- Ta4W5 [P-3m1, no. 164]: HSE atomic volume 16.7 A^3/atom
- SrI2·H2O [Pnma]: r²SCAN+rVV10 atomic volume 22.4 A^3/atom
- Tl2VCl3F [Immm, no. 71]: r²SCAN+U+rVV10 atomic volume 23.9 A^3/atom
- MgTiNi2 [Fm-3m, no. 225]: EAM (force field) atomic volume 15.6 A^3/atom
- gamma-CsPbI3 [Pnma, no. 62]: GGA-PBEsol atomic volume 46.4 A^3/atom [measured: volume 44.51 Å³/atom (295 K, diffraction)]
- TiAgCuSn [F-43m, no. 216]: optB88-vdW atomic volume 17.3 A^3/atom
- Tl2HgS2 [P-1]: r²SCAN+rVV10 atomic volume 28.2 A^3/atom
- Cs2HgGeCl6 [Fm-3m, no. 225]: vdW-DF3-opt2 atomic volume 29.3 A^3/atom
- HfIr3 [Pm-3m]: HISS atomic volume 15.0 A^3/atom [measured: volume 15.23 Å³/atom (diffraction)]
- BaIn2Ga2 [I4/mmm, no. 139]: r²SCAN atomic volume 25.9 A^3/atom
- CuInSTe [R3m, no. 160]: r²SCAN atomic volume 25.9 A^3/atom
- B19 WIr, -1.5% (100) biaxial strain: HSE atomic volume 14.4 A^3/atom [measured: unstrained WIr (Pmma): volume 14.78 Å³/atom (diffraction)]